Simulation summary

Compound & Symmetry & System & Functional & Electronic specific heat coefficient [mJ/(mol K²)] & experiment \\
\hline
C₂CuN₂Se₂ & P2₁/c, no. 14 & on the lattice of C2HgN2Se2 & PBEsol+DMFT & 11.459 & - \\
In₃Ni₂ & P3̄m1, no. 164 & - & PBEsol+DMFT & 4.930 & - \\
Ni₂LaP₂ & I4/mmm, no. 139 & - & PBEsol+DMFT & 4.700 & Sommerfeld coefficient = 7.4 mJ/(mol K²) (at low temperatures, from the heat capacity, on a polycrystal) \\
cobalt distannide (CoSn₂) & I4/mcm, no. 140 & - & PBEsol+DMFT & 4.764 & - \\
GaCo₂La₂ & R3̄m, no. 166 & - & PBEsol+DMFT & 21.205 & - \\
Ni₂PtCo₃ & I4₁/amd, no. 141 & +2.4% biaxial strain in the (001) plane & PBEsol+DMFT & 167.46 & - \\
InTi₂N MAX phase & - & - & PBEsol+DMFT & 7.344 & - \\
ZnRu₂W & Fm3̄m, no. 225 & - & PBEsol+DMFT & 1.416 & - \\
VHf₂C₂N & Imm2, no. 44 & on the lattice of Hf2NbC2N & PBEsol+DMFT & 9.168 & - \\
PtIrTiMg(100) & I4̄m2, no. 119 & 4.1 Å film & PBEsol+DMFT & 6.408 & - \\
ZnMn₂Zr₃ & P4/mmm, no. 123 & - & PBEsol+DMFT & 21.888 & - \\
Sn₂VS₅Se & P3m1, no. 156 & - & PBEsol+DMFT & 42.993 & - \\
CV₂ & P3̄m1, no. 164 & - & PBEsol+DMFT & 3.102 & VC0.5 (alloy, orthorhombic, Pbcn): Sommerfeld coefficient = 2.27 mJ/(mol K²) \\
PdCo₃Ni₂ & P6̄m2, no. 187 & -1.5% biaxial strain in the (11-20) plane, other dimensions held & PBEsol+DMFT & 137.70 & - \\
Nb3WAl2 & P4/mmm & - & PBEsol+DMFT & 14.256 & - \\
Ru7Al2 & P-3m1 & - & PBEsol+DMFT & 46.791 & - \\
Ni5Ge & P2/m & - & PBEsol+DMFT & 31.344 & - \\
FeIrScB₂ & I4̄m2, no. 119 & - & PBEsol+DMFT & 25.440 & - \\
Pd₅Ir₄ & I4/mmm, no. 139 & - & PBEsol+DMFT & 22.896 & - \\
CuAg3Br4Cl4 & C2/m & - & PBEsol+DMFT & 13.54 & - \\
GeVAsO6 & P312 & - & PBEsol+DMFT & 6.219 & - \\
Ni₄CoRu₃ & P4/mmm, no. 123 & - & PBEsol+DMFT & 60.344 & - \\
Co₅Si & P3̄m1, no. 164 & - & PBEsol+DMFT & 114.30 & - \\
RuCoAl & Cmcm & -0.8% biaxial strain in the (001) plane & PBEsol+DMFT & 40.50 & - \\
RhReZr₂ & P4/mmm, no. 123 & - & PBEsol+DMFT & 2.804 & - \\
NbW2AlC2 & P63/mmc & on the lattice of ZrW2AlC2 & PBEsol+DMFT & 7.680 & - \\
Ni₂RuMgC & P4/mmm, no. 123 & - & PBEsol+DMFT & 2.670 & - \\
SnGa₂Ni₂ & P3̄m1, no. 164 & -3% biaxial strain in the (0001) plane & PBEsol+DMFT & 3.150 & - \\
FeLaCN & P4/nmm, no. 129 & - & PBEsol+DMFT & 4.928 & - \\
Nb2Co8NiAl & P3m1 & - & PBEsol+DMFT & 74.64 & - \\
CrMo₂VO₆ & R3, no. 146 & at 4 GPa & PBEsol+DMFT & 14.66 & - \\
RhIrMnV & Pmmm, no. 47 & +1.5% biaxial strain in the (001) plane & PBEsol+DMFT & 34.508 & - \\